First-principles data

r²SCAN gives Ag2AlGaS4 (I-42m) a volume of 21.3 Å³ per atom.
r²SCAN gives LaRhPt2Ga4 (R-3m) a volume of 17.8 Å³ per atom.
r2SCAN+rVV10 gives La3SbN (P4/mbm) a volume of 25.9 Å³ per atom.
r²SCAN predicts that La2CoCuC (P4/mmm) has a volume of 20.5 Å³ per atom.
r²SCAN predicts that CsRbBa2Hf2Ta2O12 (Amm2) has a volume of 15.3 Å³ per atom.
r²SCAN gives Mg3IrSi3 (C2/m) a volume of 17.3 Å³ per atom.
r2SCANh gives cubic Y2O3 (Ia-3) a volume of 14.9 Å³ per atom. In the lab, Y2O3 (Ia-3) shows a volume of 14.89 Å³/atom (diffraction).
HSE06 gives Mg8SeTe7 (Fmm2) (-1.5% biaxial strain in the (100) plane) a volume of 32.1 Å³ per atom.
r2SCAN+rVV10 predicts that La5Te6 (C2/m) has a volume of 36.2 Å³ per atom.
r²SCAN predicts that ScGaAl2O6 (P21/m) has a volume of 10.6 Å³ per atom.
r²SCAN predicts that Ti4Co4Ge7 (I4/mmm) has a volume of 13.7 Å³ per atom.
r2SCAN+rVV10 predicts that C9H5F3Hg (P212121) has a volume of 11.7 Å³ per atom.
HSE03 predicts that PbHgS2 (Pmc21) has a volume of 30.3 Å³ per atom.
r2SCAN+SOC gives TaNbPt2Pd8 (C2/m) a volume of 15.3 Å³ per atom.
r²SCAN predicts that MgZrRhGa (F-43m) has a volume of 16.4 Å³ per atom.
r2SCAN+U gives Sr2NiSbO6 (C2/m) a volume of 12.2 Å³ per atom.
BEEF-vdW predicts that Sc2P (P4/nmm) has a volume of 18.5 Å³ per atom.
r²SCAN gives Sr12Ag6In (Im-3) a volume of 37.4 Å³ per atom.
MACE-MPA-0 (machine-learned potential) predicts that Sc2InGa2N5 (R3m) has a volume of 11.1 Å³ per atom.
HSE06 gives Hf3Zr6Ti3Fe2Se4 (P31m) (at 1.5 GPa) a volume of 18.0 Å³ per atom.
r²SCAN predicts that HfCl4 (hafnium tetrachloride) (P2/c) has a volume of 29.1 Å³ per atom. Experiment gives it a volume of 27.35 Å³/atom (diffraction).
r²SCAN predicts that NpBC (Cmcm) has a volume of 12.6 Å³ per atom.
r²SCAN predicts that La2Ir3CuSn4 (P-4m2) has a volume of 22.0 Å³ per atom.
r²SCAN gives BaCa2MoN4 (Pbca) a volume of 17.3 Å³ per atom.
r2SCAN+U+rVV10 predicts that BeTiCl4 (Cmcm) has a volume of 21.1 Å³ per atom.
r²SCAN predicts that Tl3HoAs2O6 (P-3m1) has a volume of 18.3 Å³ per atom.
LDA gives CdI2-type SiS2 (P-3m1) a volume of 17.4 Å³ per atom. Experiment gives SiS2 (I-42d) a volume of 21.34 Å³/atom (diffraction).
PBEsol predicts that PdSe (palladium(II) selenide) (P42/mmc) (at 6 GPa) has a volume of 20.0 Å³ per atom. Measurements on PdSe (P42/mbc) at ambient pressure find a volume of 19.50 Å³/atom (153 K, diffraction).
AM05 predicts that ordered Hg0.25Mg0.75O (P-4m2) has a volume of 13.2 Å³ per atom.
r²SCAN predicts that In3Ga3Sb2As2P2 (Cm) has a volume of 26.5 Å³ per atom.
r²SCAN gives SbO2(OH) (P21/c) a volume of 11.3 Å³ per atom.
PBEsol gives Au3NbSe2Te2 (Cmm2) a volume of 28.2 Å³ per atom.